{"formula": "bismuth(III) arsenate (BiAsO4)", "sg": "I41/amd", "xc": "HSE06", "calculated min. direct gap [eV]": 4.93, "calculated E_gap with SO coupling [eV]": 4.02, "calculated minimum direct band gap with spin-orbit coupling [eV]": 4.07}
{"formula": "K3NdY2Se6 (potassium neodymium yttrium selenide)", "sg": "C2/m", "xc": "HSE06", "remark": "4f levels left out", "calculated min. direct gap [eV]": 3.20}
{"formula": "wurtz-stannite copper zinc silicon sulfide", "xc": "r2SCANh", "calculated min. direct gap [eV]": 2.53, "experimental value": "smallest direct gap = 3.48 eV (wurtz-stannite, single crystal, E parallel to c, extrapolated to 0 K, piezoreflectance)"}
{"formula": "C16H17IO3", "sg": "P-1", "xc": "HSE06", "calculated min. direct gap [eV]": 4.31, "calculated E_gap with SO coupling [eV]": 4.29, "calculated minimum direct band gap with spin-orbit coupling [eV]": 4.29}
{"formula": "Al4SiO8", "sg": "C2/m", "xc": "HSE06", "calculated min. direct gap [eV]": 6.72, "mass per unit volume [g cm⁻³]": 3.56, "energy relative to the most stable decomposition products [meV atom⁻¹]": 60, "experimental value": "Al4SiO8 (mullite): density = 3.05 g/cm³ (white fused mullite, 75.6% Al2O3); Al4SiO8 (mullite, Pbam): band gap = 7.7 eV (single crystal, 2:1-mullite)"}
{"formula": "aluminium telluride (Al2Te3)", "sg": "Cc", "xc": "r²SCAN", "calculated min. direct gap [eV]": 1.93, "experimental value": "Al2Te3 (hexagonal, P63mc): band gap = 2.3 eV"}
{"formula": "WSeS", "sg": "P-3m1", "xc": "HSE06", "calculated min. direct gap [eV]": 2.11, "experimental value": "WSeS (alloy, P63/mmc): optical gap = 1.77 eV (1 layer, micro-photoluminescence peak)"}
{"formula": "K2Cd2IrO6 (potassium cadmium iridium oxide)", "sg": "C2/m", "xc": "HSE06", "calculated min. direct gap [eV]": 1.64}
{"formula": "ZB gallium(III) arsenide", "xc": "B3LYP", "calculated min. direct gap [eV]": 1.00, "experimental value": "band gap = 1.43 eV (bulk)"}
{"formula": "GdScCCl2", "sg": "P3m1", "xc": "r2SCAN+rVV10", "calculated min. direct gap [eV]": 1.02}
{"formula": "strontium tellurate (SrTeO4)", "sg": "I41/a", "xc": "HSE06", "calculated min. direct gap [eV]": 4.34, "calculated E_gap with SO coupling [eV]": 4.34, "calculated minimum direct band gap with spin-orbit coupling [eV]": 4.34}
{"formula": "BaCuScSe3 (barium copper scandium selenide)", "sg": "Cmcm", "xc": "r²SCAN", "calculated min. direct gap [eV]": 1.09}
{"formula": "Cs2KCoCl6 (cesium potassium cobalt chloride)", "sg": "Immm", "xc": "HSE06", "calculated min. direct gap [eV]": 2.34}
{"formula": "Na3Mg(CO3)(PO4)", "sg": "P21/m", "xc": "HSE06", "calculated min. direct gap [eV]": 6.52, "calculated E_gap with SO coupling [eV]": 6.52}
{"formula": "CuCoF4 (copper cobalt fluoride)", "sg": "I4/mcm", "xc": "HSE06", "calculated min. direct gap [eV]": 5.16}
{"formula": "ScWN3 (scandium tungsten nitride)", "sg": "R3c", "xc": "GW (G₀W₀@r2SCAN)", "calculated min. direct gap [eV]": 2.36, "renormalisation factor Z at the valence-band maximum": 0.75, "Z(CBM)": 0.78, "calculated E_gap with SO coupling [eV]": 2.20, "calculated minimum direct band gap with spin-orbit coupling [eV]": 2.23}
{"formula": "PaIBr3", "sg": "C2/m", "xc": "r2SCAN+rVV10", "calculated min. direct gap [eV]": 0.89, "calculated E_gap with SO coupling [eV]": 0.70}
{"formula": "α-KYbW", "xc": "r2SCANh", "calculated min. direct gap [eV]": 3.31}
{"formula": "SrYCuS3", "sg": "Pnma", "xc": "HSE06", "calculated min. direct gap [eV]": 2.28, "calculated E_gap with SO coupling [eV]": 2.28, "mass per unit volume [g cm⁻³]": 4.25, "energy relative to the most stable decomposition products [meV atom⁻¹]": -50}
{"formula": "K4NaF5 (potassium sodium fluoride)", "sg": "R-3m", "xc": "HSE06", "calculated min. direct gap [eV]": 8.19, "calculated E_gap with SO coupling [eV]": 8.19}
{"formula": "SrCoGe2O6", "sg": "C2/c", "xc": "HSE06", "calculated min. direct gap [eV]": 3.55}
{"formula": "CaSiCl", "sg": "R-3m", "xc": "r2SCAN+rVV10", "calculated min. direct gap [eV]": 1.47}
{"formula": "Mg2Cr3O8 (magnesium chromium oxide)", "sg": "P63mc", "xc": "HSE06", "calculated min. direct gap [eV]": 2.18, "mass per unit volume [g cm⁻³]": 4.12, "energy relative to the most stable decomposition products [meV atom⁻¹]": 82}
{"formula": "BaLa2In2Se7", "sg": "Pbam", "case": "on the r2SCAN+rVV10 structure", "xc": "G₀W₀@HSE06", "calculated min. direct gap [eV]": 1.92}
{"formula": "BiPtScO6 (bismuth platinum scandium oxide)", "sg": "P42nm", "xc": "HSE06", "calculated min. direct gap [eV]": 1.42, "calculated E_gap with SO coupling [eV]": 1.50, "calculated minimum direct band gap with spin-orbit coupling [eV]": 1.50}
{"formula": "Mg6VO8", "sg": "Fm-3m", "xc": "GW (G₀W₀@r2SCAN)", "calculated min. direct gap [eV]": 2.34, "VBM splitting between the two spin channels [eV]": 2.78, "energy separation between the spin-up and spin-down conduction band minima [eV]": 0.61, "renormalisation factor Z at the valence-band maximum": 0.71, "Z(CBM)": 0.71}
{"formula": "nickel(II) sulfate (NiSO4)", "sg": "Cmcm", "xc": "LAK", "calculated min. direct gap [eV]": 3.22}
{"formula": "Cs3Sc2CrSe6 (cesium scandium chromium selenide)", "sg": "C2/m", "xc": "r2SCAN+rVV10", "calculated min. direct gap [eV]": 1.61}
{"formula": "Mo(NH3)F6", "sg": "Cm", "xc": "HSE06", "calculated min. direct gap [eV]": 4.72}
{"formula": "fergusonite yttrium tantalate", "sg": "C2/c", "xc": "GW (G₀W₀@r2SCAN)", "calculated min. direct gap [eV]": 6.52, "renormalisation factor Z at the valence-band maximum": 0.78, "Z(CBM)": 0.82, "calculated E_gap with SO coupling [eV]": 6.35, "calculated minimum direct band gap with spin-orbit coupling [eV]": 6.50, "experimental value": "band gap = 5.0 eV (transmittance)"}
{"formula": "TlHgV2Br8 (thallium mercury vanadium bromide)", "sg": "P1", "xc": "HSE06", "calculated min. direct gap [eV]": 1.80}
{"formula": "Mg2ZnCl6 (magnesium zinc chloride)", "sg": "P-31m", "xc": "HSE06", "calculated min. direct gap [eV]": 6.27, "calculated E_gap with SO coupling [eV]": 6.27}